{"compound": "Hf2Ga on InAlAs2(001)", "method": "r2SCAN", "interfacial energy [J/m²]": 0.12}
{"compound": "NiMnP", "space_group": "P4/nmm, No. 129", "method": "WC", "density of states N(E) averaged over approximately EF ± 0.2 eV [states/eV per atom]": 0.529, "spin polarisation in the vicinity of the Fermi level [%]": -72.51, "largest on-site spin moment [μB]": 2.063, "spin-orbit-induced magnetic anisotropy energy (positive for an easy axis) [meV/atom]": -0.091, "MAE per unit volume (positive for easy-axis anisotropy) [MJ/m³]": -1.312, "μ_orb of the most magnetic element [μB]": 0.015}
{"compound": "Ba", "space_group": "Im-3m, No. 229", "system": "-3% biaxial strain parallel to (001)", "method": "mBEEF", "V/N [Å^3/atom]": 65.5, "experiment": "unstrained Ba (Im-3m): volume = 62.50 Å³/atom (5 K, diffraction)"}
{"compound": "Sc₂H₂FBr₃", "space_group": "P3m1, No. 156", "method": "HSE06+D3", "V/N [Å^3/atom]": 17.3}
{"compound": "C₈H₁₂CoN₂O₄S", "space_group": "Pmc2₁, No. 26", "method": "r2SCAN+rVV10", "energy above hull (E_hull) [meV/atom]": 163, "crystal binding energy relative to isolated atoms [eV/atom]": 4.66, "mass density [g/cc]": 1.95}
{"compound": "Hf₃O₃N₂", "space_group": "Cmcm, No. 63", "method": "HSE06", "calculated band gap [eV]": 4.58}
{"compound": "MgBr₂/phosphorene van der Waals heterostructure", "method": "r2SCAN+rVV10 with HSE06 band edges", "barrier height for electrons going from phosphorene to MgBr₂ [eV]": 1.67}
{"compound": "Tb8Rh5C12", "space_group": "C2/m", "method": "r2SCAN", "incompressibility [GPa]": 120}